Simulation summary

La2MgN (R3m, #160) by r2SCAN+rVV10 -> site moments (Mg) 0.05 μB
BaCu2Al (R-3m, #166), (10-10) surface plane, film thickness 12.3 Å by DFT-r2SCAN -> surface energy 1.06 J/m2
magnesium oxide (MgO) (Fm-3m, #225), uniaxial [111] strain of +2.25% by rigid-ion Morse (force field) -> volume 9.6 Å³/atom [measured: unstrained MgO (Fm-3m): volume = 9.34 Å³/atom (diffraction)]
SrAsF5 (Pbcm) by DFT-r2SCAN -> rms displacement along one axis at 0 K (Sr) 0.043 Å, rms displacement along one axis at 0 K (As) 0.043 Å, rms displacement along one axis at 0 K (F) 0.072 Å
xenotime terbium phosphate by DFT-r2SCAN -> isochoric specific heat at 298 K 0.390 J/(g K)
Sn4SBr6 (C2/m, #12) by r2SCAN+rVV10 -> energy above hull 12 meV/atom, cohesive energy 3.11 eV/atom, density 4.92 g/cm³, formation energy with spin-orbit coupling -0.751 eV/atom
MgPtAu2 (I-4m2) by DFT-r2SCAN -> nearest neighbours (Mg–Au) 2.86 Å, nearest neighbours (Pt–Au) 2.86 Å
ZrNiCuAl (P-3m1), Cd substituting for Al (next to 6 Ni), 1 in 8 by DFT-PBEsol -> substitution energy 1.54 eV
K3CdF6 (P21/c) by DFT-r2SCAN -> mean Bader charge (K) 0.90 e, mean Bader charge (Cd) 1.63 e, mean Bader charge (F) -0.72 e
Ge3Si (P-4m2, #115), Si 2p3/2 core level by DFT-HSE06 -> binding energy from the valence band top 99.35 eV
platinum dioxide (PtO2) (P6_3mc, #186), lithium interstitial by r2SCAN+rVV10 with HSE06 band edges (remark: further charges may be stable) -> unpaired electrons (charge +1) 0.00, unpaired electrons (charge 0) 1
Rh9BiP5 (P1, #1), intermediate pair by DFT-HSE06 -> density of states within about 0.4 eV of the Fermi level 0.242 states/eV per atom